Compound  Space group  Case  Theory  Volume [A^3/atom]  measured
InBN₂  P4̄m2  -  r2SCAN  10  -
B1 YAs  -  -  r2SCAN  25  volume = 24.21 Å³/atom (diffraction)
ZrPtGe  F-43m  -1% biaxial strain in the (111) plane  PBEsol  19  unstrained ZrPtGe (Pnma): volume = 16.91 Å³/atom (295 K, diffraction)
lonsdaleite Si  -  -1.5% isotropic strain within the (101̄0) plane  PBE  20  unstrained Si (Fd-3m): volume = 20.02 Å³/atom (298 K, diffraction)